crystal & symmetry & system & theory & result & measured \\
\hline
Nb1 O2 & Fmm2 & - & PBEsol+DMFT & electronic heat capacity coefficient γ 6.684 mJ/(mol K²) & - \\
Ge1 O1 S1 Sr1 & Pbcm & - & r²SCAN & vibrational entropy (50 K) 12.0 J/(mol K); vibrational entropy (100 K) 37.6 J/(mol K); vibrational entropy (200 K) 83.6 J/(mol K); vibrational entropy (298 K) 117.2 J/(mol K); vibrational entropy (600 K) 182.4 J/(mol K); vibrational entropy (1000 K) 232.4 J/(mol K) & - \\
B2 RhAl & Pm-3m & - & PBEsol & mean linear thermal expansion coefficient at 300 K 8.605 10⁻⁶/K; mean Grüneisen parameter at 300 K 1.943; heat capacity at constant pressure at 300 K 45.42 J/(mol K); entropy at 298.15 K 50.14 J/(mol K) & - \\
NiWP2 & P63/mmc & (10-10) surface, 5.7 Å film & PBEsol+DMFT & electronic heat capacity coefficient γ 8.928 mJ/(mol K²) & - \\
rock-salt ScS & Fm-3m & - & r²SCAN & heat capacity at constant pressure at 300 K 46.8 J/(mol K); specific heat at 300 K 0.608 J/(g K); electrons part of heat capacity 0.8 J/(mol K) & - \\
Hf2Ti5In5 & C2/m & - & r²SCAN & energy above hull 43 meV/atom; cohesive energy 4.22 eV/atom; states at Fermi level 0.50 per eV per atom; unenhanced Sommerfeld coefficient 14.0 mJ/(mol K²); density 8.20 g/cm³; formation energy with spin-orbit coupling -0.208 eV/atom & - \\
BaPdCuSb2 & P4/nmm & - & PBEsol+DMFT & electronic heat capacity coefficient γ 4.285 mJ/(mol K²) & - \\
Ag1 Au6 Ba2 Bi1 & C2/m & - & r²SCAN & energy above hull 118 meV/atom; cohesive energy 3.43 eV/atom; states at Fermi level 0.33 per eV per atom; unenhanced Sommerfeld coefficient 7.7 mJ/(mol K²); density 11.03 g/cm³; formation energy with spin-orbit coupling -0.438 eV/atom & - \\
S1 Sb1 Sc4 Se2 & P2/m & - & r²SCAN & energy above hull 82 meV/atom; cohesive energy 5.01 eV/atom; states at Fermi level 0.50 per eV per atom; unenhanced Sommerfeld coefficient 9.44 mJ/(mol K²); density 4.86 g/cm³; formation energy with spin-orbit coupling -1.673 eV/atom & - \\
low quartz (SiO$_{2}$) & - & pressure: 4.5 GPa & PBEsol & lowest optical phonon at the zone centre (negative if imaginary) 142.8 cm⁻¹; mean linear thermal expansion coefficient at 300 K 7.269 10⁻⁶/K; thermal expansion coefficient across the c axis at 300 K 8.814 10⁻⁶/K; thermal expansion coefficient along the c axis at 300 K 4.180 10⁻⁶/K; mean Grüneisen parameter at 300 K 0.560; heat capacity at constant pressure at 300 K 44.46 J/(mol K) & SiO2 (P3121) at ambient pressure: linear thermal expansion coefficient = 12.2 10⁻⁶/K (in the basal plane, 293 K); SiO2 (alpha-quartz, P3121) at ambient pressure: Grüneisen parameter = 0.703 (298 K); SiO2 (low quartz, P3121) at ambient pressure: linear thermal expansion coefficient = 14 10⁻⁶/K (along c, 273 to 833 K); SiO2 (quartz, P3121) at ambient pressure: linear thermal expansion coefficient = 14 10⁻⁶/K (quartz sand), heat capacity = 43.8 J/(mol K) (273 K) \\
In1 Ti2 Zn1 & I4/mmm & - & r²SCAN & energy above hull 0.0 meV/atom; cohesive energy 3.59 eV/atom; states at Fermi level 0.27 per eV per atom; unenhanced Sommerfeld coefficient 2.52 mJ/(mol K²); density 6.61 g/cm³ & - \\
Ca1 Mn4 O5 & P$\bar{1}$ & - & r2SCAN+U, quasi-harmonic to first order, at constant pressure, with the electrons' part, if any & heat capacity at constant pressure at 300 K by r2SCAN+U 219 J/(mol K) & - \\